Computed values

AlGeLi$_{3}$O$_{5}$ in C2/c by r2SCAN -> electronic permittivity 3.36, lowest optical vibration at Γ 105 cm⁻¹, highest vibration at Γ, with the longitudinal shift 811 cm⁻¹, lowest polar vibration 119 cm⁻¹, static birefringence 0.92
Br$_{3}$CsSn in Cmcm by an independent-particle absorption spectrum (r2SCAN+rVV10, shifted to HSE06's gap) -> birefringence at 589 nm 0.510, refractive index at 589 nm 2.36, calculated height of the onset of absorption above the band gap 0.10 eV
cubic BAs in F-43m by PBEsol -> bulk modulus 141 GPa [experimental value: bulk modulus 148 GPa (zinc blende)]
TaNi6Al in P63/mmc by r2SCAN -> density 10.16 g/cm³, energy above competing phases 9 meV/atom, cohesive energy 5.34 eV/atom, states at Fermi level 0.15 per eV per atom
BiClSe in C2/m by r2SCAN, of the electrons alone -> birefringence 0.674, refractive index 2.562
AuCuHgI4 in P222 by PBE -> hole mass (harmonic mean over directions) 0.421 m_e, shear modulus (Hill average) 6.86 GPa, Young's modulus (Hill average) 17.93 GPa
HfO2: polar orthorhombic HfO2 with 3 Si and 1 H added, and 3 Hf removed, in charge state −1, structure 1d07c7 by PBEsol -> energy from the start -1.61 eV
Be$_{2}$CaP$_{2}$ in P-3m1 by revPBE -> mean electron mass 0.43 electron masses
Co$_{2}$O$_{5}$P in C2/c by r2SCAN+U -> largest altermagnetic splitting 0.47 eV, mean altermagnetic splitting 0.082 eV, lead of the best altermagnetic order over the best other 115.5 meV per magnetic atom
MoS$_{2}$Se$_{2}$Sn in Pm, 2D sheet, 2-layer-thick film by r2SCAN+rVV10 -> calculated band gap 0.00 eV
WSeS in Pnma by r2SCAN+rVV10 -> net moment 0.00 μB per atom
AcIn3 in P63/mmc by r2SCAN -> density 8.12 g/cm³, cohesive energy 3.24 eV/atom, states at Fermi level 0.30 per eV per atom
AgCa$_{3}$Li$_{2}$Pb$_{3}$ in P-6m2 by r2SCAN -> density 6.15 g/cm³, energy above competing phases 10 meV/atom, cohesive energy 2.85 eV/atom, states at Fermi level 0.18 per eV per atom
MgPt2Au in P2/m, (001) surface by r2SCAN -> surface energy 1.02 J/m²
CuAl2B6 in C2/m by PBEsol -> calculated band gap 0.00 eV
Mg$_{2}$Pt in Fddd by PBE -> energy of formation -0.69 eV per atom [experimental value: Mg2Pt (I4/mcm): formation enthalpy -195.6 kJ/mol (powder, 298 K, solution calorimetry in tin)]